## In2Al3AsSb4 (space group #160)
HISS results
computed minimum direct energy gap: 0.741 eV
hole effective mass (harmonic mean over directions): 0.168 m_0

## cubic aluminum nitride (space group #216), shear strain of +3.6% between the [001] and [110] directions
HSE06 results
computed minimum direct energy gap: 5.395 eV
ΔE vs. the undeformed cell: 8.175 meV/atom
shearing stress: 6.996 GPa
measured: AlN (F-43m): smallest direct gap 5.93 eV (film, spectroscopic ellipsometry)

## Rb2KAu3As2 (space group #166), external pressure of 2 GPa
r²SCAN-L results
computed minimum direct energy gap: 1.300 eV

## Ti3Pt3Ge2Si (space group #44)
SCAN results
computed minimum direct energy gap: 1.287 eV

## AgScSe2 (space group P3m1)
DD-r²SCANH results
computed minimum direct energy gap: 2.437 eV

## GaBP2 (space group P3m1), -0.8% biaxial strain in the (11-20) plane
HSE06 results
computed minimum direct energy gap: 1.215 eV

## InAlS2 (space group #8), at the lattice parameters of InAlSe2
HSE06 results
computed minimum direct energy gap: 2.217 eV

## Ba4Zr3O10 (space group #139), external pressure of 12 GPa
r2SCAN results
computed minimum direct energy gap: 3.899 eV